Calculated properties

compound  symmetry  functional  remark  result  observed
ZnIn2VO6  P1, no. 1  r2SCAN+U  without LO-TO splitting  highest optical phonon frequency at Γ 712 cm^-1  -
Ag2GeS3  Cmc2_1, no. 36  revPBE  -  calculated energy gap 0.5 eV  optical gap = 2.04 eV (extrapolated as for an indirect gap, at an unstated temperature, by diffuse reflectance, on a polycrystalline sample)
YCoC  P4/mmm, no. 123  DFT-r2SCAN  -  density 5.77 g/cm3; E_hull (compound itself excluded from the hull) 67 meV per atom; cohesive energy per atom 5.79 eV atom⁻¹; N(E_F) 0.34 per eV per atom  -
Ti4CuGe3  I4/mcm, no. 140  DFT-r2SCAN  -  mean atomic volume 15 Å³ per atom  -
Ni2Rh7Ir2  P-1, no. 2  DFT-r2SCAN  -  fractional change in magnetic moment per fractional change in volume 5.91; B 275 GPa  -
barium polonide  Fm-3m, no. 225  HLE17  -  calculated energy gap 2.2 eV  -
Tl5AcSe4  C2/m  r2SCAN+rVV10  -  calculated energy gap 0.8 eV  -
K3ScSi2O7  P6_3/mmc, no. 194  DFT-r2SCAN  -  Froehlich coupling parameter of the electron polaron 3.02; polaronic binding energy of a conduction electron 200 meV; m*_pol (electron) 1.2 m_0; hole Fröhlich parameter α_h 5.84; mean energy of the longitudinal polar phonons 64 meV  -